Crystal & Symmetry & Case & Method & Remark & Result & expt. \\
\hline
Bi₆HfO₈(PO₄)₂ & C2, #5 & interstitial hydrogen atom (Hᵢ) & HSE06 & - & (-1/+1) charge transition level above the VBM 3.64 eV; (-1/+1) charge transition level below the CBM 0.47 eV & - \\
potassium manganese trichloride (KMnCl₃) & P1̄, #2 & chromium substituting for manganese (CrMn), 1 in 6 & LDA & - & cell spin magnetic moment 1 μ_B; maximum atom-resolved spin moment 4.698 μ_B & - \\
Sn₃Bi & P4/mmm, #123 & - & r²SCAN+rVV10 & - & interband ε2 at 3 eV 2.3; interband ε2 at 5 eV 2.6 & - \\
alpha-LiAlO2 & R-3m & temperature: 300 & Boltzmann equation in r²SCAN & - & average κL at 300 K (BTE, r2SCAN) 24.03 W/m·K; lowest directional κL at 300 K (r2SCAN) 10.9 W/m·K; ratio of maximum to minimum directional lattice thermal conductivity at 300 K from the Boltzmann transport equation with the r2SCAN functional 2.80; r2SCAN BTE mode-averaged phonon linewidth normalized by frequency at 300 K 1.40 %; off-diagonal fraction κOD/κL at 300 K (BTE, r2SCAN) 2.00 % & LiAlO2 (P41212): thermal conductivity 13.5 W/(m K) (300 K, experimental value quoted from Ortiz et al.) \\
Heusler Co₂HfGa & - & - & r²SCAN & metallic, and in good metals electrons carry most of the heat & K/G 1.73; speed of sound (longitudinal) 5.11 km/s; transverse sound velocity 2.92 km/s; mean sound speed 3.25 km/s; Debye temp. 405 K; minimum phonon thermal conductivity 1.1 W/m·K & - \\
MgF₂(100)/CeO₂(110) & - & - & r²SCAN+rVV10 & - & W_sep 0.559 J/m²; minimum interfacial distance 1.93 Å; interface dipole (ID) 1.59 eV & - \\
amorphous Ge₀.₃₈Te₀.₃S₀.₃₂ & - & - & r²SCAN & a learned potential made the glass & static relative permittivity 15.551 & - \\
Sc5GaS4 & I4/m & - & r²SCAN & - & Drude plasma frequency for E ∥ a 3.57 eV; b-axis plasma frequency 3.57 eV; plasma energy along the c direction 4.25 eV & - \\
C12H14MnN4O14 & P-1 & at 0.5 GPa & r²SCAN+rVV10 & - & volume 9.0 Å³/atom & C12H14MnN4O14 (P-1) at ambient pressure: volume 9.99 Å³/atom (297 K, diffraction) \\
Ag₃RuO₄ & P4₁22, #91 & - & r²SCAN & - & energy separation to the next valence band of the same spin 0.00 eV & - \\
Sr₃MgGa₂ & P4/mmm, #123 & - & r²SCAN & - & lightness in the CIE L*a*b* color space 84; a* (CIELAB colour) -1; colour coordinate b* 6; chroma in the CIE L*a*b* colour space 6 & - \\
CaZn₃O₄ & Cm, #8 & erbium substituting for calcium (ErCa), in the growth that favours it most & r²SCAN with HSE06 band edges & - & midgap formation energy -1.12 eV & - \\
ZnScMo₃O₈ & Cc, #9 & - & r²SCAN+U & - & E_f -2.28 eV atom⁻¹ & - \\
RbHgF₂ & P1̄, #2 & - & HSEsol & - & calculated Eg 2.85 eV & - \\
C2/c Y2GeO5(20-1) on R-3m YOF(0001) & - & - & r²SCAN+rVV10 & - & W_sep 1.08 J/m²; minimum interfacial distance 2.23 Å; interface dipole (ID) 0.03 eV & - \\
Cu₅Ni & P4/mmm, #123 & - & PBEsol & - & crystal density 9.364 g/cm^3; mean nearest-neighbour distance 2.490 Å; length of lattice vector a 2.507 Å; c 10.62 Å; mean bond length between the Cu site and its 12 nearest neighbours 2.510 Å & - \\
KHf2N3 & Cmcm & - & r²SCAN & - & average Bader volume of K 17.4 Å³; average Bader volume of Hf 12.1 Å³; average Bader volume of N 17.4 Å³ & - \\
CaGeSe2 & Pmn21 & - & r²SCAN+rVV10 & - & modulus of rigidity 31.2 GPa; elastic modulus 77.3 GPa; negative ratio of transverse to axial strain 0.24; crystal density 4.58 g/cm^3; bulk modulus −V(∂P/∂V) 49.0 GPa; elastic anisotropy (universal index) 1.0 & - \\
TeS2 & C2 & at 3 GPa & HSE06 & - & calculated minimum direct band gap 1.702 eV & - \\
Mg₂NH & I4₁/amd, #141 & - & r²SCAN shifted to the HSE06 gap & - & static refractive index n(0) 2.11; high-frequency dielectric constant 4.47; n(589 nm) 2.20; long-wavelength birefringence 0.040; birefringence at 589 nm 0.043; constringence 18 & - \\
C₄H₁₄CdCl₄N₂ & P2₁/c, #14 & conduction-band electrons & HSE06 + SOC & - & thermopower at 600 K for a doping level of 1e+18 cm⁻³ -571 uV/K; thermopower at 600 K for a doping level of 1e+19 cm⁻³ -373 uV/K; thermopower at 600 K for a doping level of 1e+20 cm⁻³ -185 uV/K; thermopower at 600 K for a doping level of 1e+21 cm⁻³ -39 uV/K & - \\
zinc iodate (Zn(IO₃)₂) & P2₁, #4 & at 300 K & r²SCAN & - & lattice thermal conductivity κL 1.6 W/m·K; lattice thermal conductivity κ_pure of isotopically pure material 1.6 W/m·K; polycrystalline lattice thermal conductivity (100 nm grain size) 1.3 W/m·K; thermal diffusivity α (lattice only) 0.73 mm²/s; CV/V 2.18 MJ/(m³ K); heat-capacity-weighted anharmonic linewidth-to-frequency ratio in percent 3.4 & - \\
Nb₄GaC₂ & P6₃/mmc, #194 & - & PBEsol & - & E_f -0.59 eV atom⁻¹ & - \\
La₂Au₄InGe₃ & P4̄m2, #115 & - & r²SCAN & - & bare plasma frequency ωpl 4.22 eV; Fermi-surface rms average of vF 6.17 ×10⁵ m/s; product of electrical resistivity ρ and carrier mean free path λ 18.8 ×10⁻¹⁶ Ω m²; smallest principal plasma frequency 3.33 eV; largest intraband plasma frequency 4.60 eV; ρλ product along the best axis 15.8 ×10⁻¹⁶ Ω m² & - \\